Crystal  Symmetry  Case  lab value  Theory  Result
Na₂CuFe₃O₈  C2/m  -  -  r2SCAN meta-GGA  magnetic moment per atom 0.50 μB/atom
La₃Ru₂CuI  R3m  -  -  r2SCAN meta-GGA  mass density 7.15 g/cm3; decomposition energy ΔE_d (compound minus competing phases) 71 meV/atom; cohesive energy 4.74 eV atom⁻¹; N(E_F) 0.60 per eV per atom
beta-Sn  I41/amd  at 1.5 GPa  Sn (I41/amd) at ambient pressure: volume 27.06 Å³/atom (298 K, diffraction)  r2SCAN meta-GGA  mean atomic volume 26.9 Å3/atom
(011̄2) delafossite silver cobaltite surface  R3̄m  non-spin-polarized  -  r2SCAN meta-GGA  surface energy 1.24 J/m²
YSiF  Cmcm  -  -  r2SCAN meta-GGA  mass density 4.55 g/cm3; decomposition energy ΔE_d (compound minus competing phases) 86 meV/atom; cohesive energy 5.55 eV atom⁻¹; N(E_F) 0.15 per eV per atom
RuPo₂  P3̄1m  -  -  HSE06 hybrid DFT  theoretical band gap E_g 0.12 eV
Ag  Fm-3m  at 9 GPa  Ag (Fm-3m) at ambient pressure: volume 16.87 Å³/atom (diffraction)  GFN1-xTB (tight binding)  mean atomic volume 17.7 Å3/atom
Li₂YCu₂As₂  R3̄m  -  -  DFT (PBEsol)  mass density 5.87 g/cm3; N(E_F) 0.17 per eV per atom